Computed values

C54-TiSi2, under uniaxial strain of +1.5% in the [010] direction / r2SCAN meta-GGA / density of electronic states g(E) within roughly 0.2 eV on either side of the Fermi level: 0.342 states/eV per atom / direction-averaged Drude plasma frequency: 5.339 eV / directionally averaged resistivity–mean free path product: 12.15 10⁻¹⁶ Ω m² [experiment: unstrained TiSi2 (Fddd): plasma energy = 4.2 eV (optical)]
CrFe2GaGe2 [Cmmm, orthorhombic] / PBEsol+DMFT at 600 K with a fixed double counting, paramagnetic / paramagnetic DMFT band gap: 0.0 eV / DMFT local moment μ_loc (instantaneous): 2.36 μ_B / local magnetic moment at long times in dynamical mean-field theory: 1.5 μ_B
LaCoAl4 [Pmma, orthorhombic], interstitial hydrogen / r2SCAN meta-GGA / single-atom hydrogen binding energy in the host: -0.27 eV / relaxation volume Ω_rel of an interstitial hydrogen atom: 2.3 Å³ / net cell magnetic moment change ΔM for one added H atom: 0.00 μ_B
GaAl2P3 [I-4m2, tetragonal] / PET-OMAD-S (machine-learned potential) / Voigt–Reuss–Hill shear modulus: 43.33 GPa / Young's modulus (Voigt–Reuss–Hill average): 110.4 GPa / single-crystal elastic constant C11: 148.2 GPa / single-crystal elastic constant C12: 33.87 GPa / single-crystal elastic constant C13: 61.85 GPa / single-crystal elastic constant C33: 120.4 GPa
ScAlGeH [P4/nmm, tetragonal] / r2SCAN meta-GGA / net magnetic moment μ: 0.00 μB/atom
Au2O3 [Fdd2] / r2SCAN meta-GGA / volume: 13.2 A^3/atom [experiment: volume = 12.95 Å³/atom (diffraction)]
CaAg2Tl [Pmma, orthorhombic] / r2SCAN meta-GGA / net magnetic moment μ: 0.00 μB/atom
W2S3Se [Cm, monoclinic], ultrathin sheet, thickness of 2 layers / PBE+D3(BJ) / energy of cleavage: 0.58 J/m2
AlInGa2N2As2 [Pmm2, orthorhombic] / DFT (PBEsol) / unit-cell parameter a: 3.583 Å / unit-cell parameter b: 3.687 Å / c lattice constant: 20.92 Å
rock-salt SnSb / DFT (PBE) / bulk modulus B: 52 GPa
Li2PtH2 [I4/mmm] / r2SCAN meta-GGA / ρ: 7.07 g/cm³ / formation energy with respect to competing phases: -30 meV atom⁻¹ / electronic density of states at the Fermi level N(EF): 0.09 per eV per atom
hexagonal GaTe [P63/mmc] / r2SCAN+rVV10 / formation energy: -0.41 eV atom⁻¹ [experiment: GaTe (C2/m): formation enthalpy = -78.8 kJ/mol, or -0.40835 eV/atom (298 K, calorimetry)]
Pt2Si [I4/mmm, tetragonal], under uniaxial strain of +0.75% in the [100] direction / DFT (PBEsol) / electrical resistivity at 300 K: 4.3 micro-ohm cm [experiment: Pt2Si (I4/mmm): resistivity = 35.2 μΩ cm (film, 295 K, four-point probe)]
ScAlN2 [R-3m] / r2SCAN meta-GGA / calculated smallest valence-to-conduction band gap at the same k-point: 3.067 eV
MoSe3 [P2_1/m, monoclinic] / r2SCAN+rVV10 / ρ: 6.35 g/cm³ / formation energy with respect to competing phases: 253 meV atom⁻¹ / E_coh: 3.84 eV atom⁻¹ / electronic density of states at the Fermi level N(EF): 0.39 per eV per atom
B2 IrAl [Pm-3m, cubic] / DFT (PBEsol) (remark: without LO-TO splitting) / highest optical phonon frequency at Γ: 292 cm^-1